1. L12 Fe3Pt (Pm-3m): GGA-PBE lattice parameter a 3.737 angstrom; vs measured: a = 3.75 Å (L12 cubic, 300 K)
2. Rb2CdZn2Sn2Sb6 (I-42m), temperature: 600, bands: hse06, carriers: holes, doping: 19: AMSET without the carriers' screening of phonons (r2SCAN's bands fitted to HSE06's, with spin-orbit coupling) relative contribution of polar optical phonons to hole scattering in the pure crystal at 600 K 81 %, hole POP scattering rate at 600 K (undoped crystal) 50.0 per ps, AMSET electrical conductivity at 600 K for a hole concentration of 10¹⁹ cm⁻³ 73 S/cm, AMSET thermopower at 600 K for 10¹⁹ cm⁻³ hole doping 463 uV/K